Calculated properties

| Crystal | Space group | expt. | Method | Mean atomic volume [Å^3/atom] |
|---|---|---|---|---|
| Hg<sub>2</sub>Mn<sub>2</sub>STe<sub>3</sub> | R3m, #160 | - | r2SCAN | 31.2 |
| Heusler Mn2VAl | Fm-3m | - | revTPSS | 12.0 |
| α-Bi<sub>2</sub>O<sub>3</sub> | - | volume 16.47 Å³/atom (diffraction) | LDA | 15.7 |
| Bi<sub>2</sub>GeSe | I4/mmm, #139 | - | r2SCAN+D4 | 28.0 |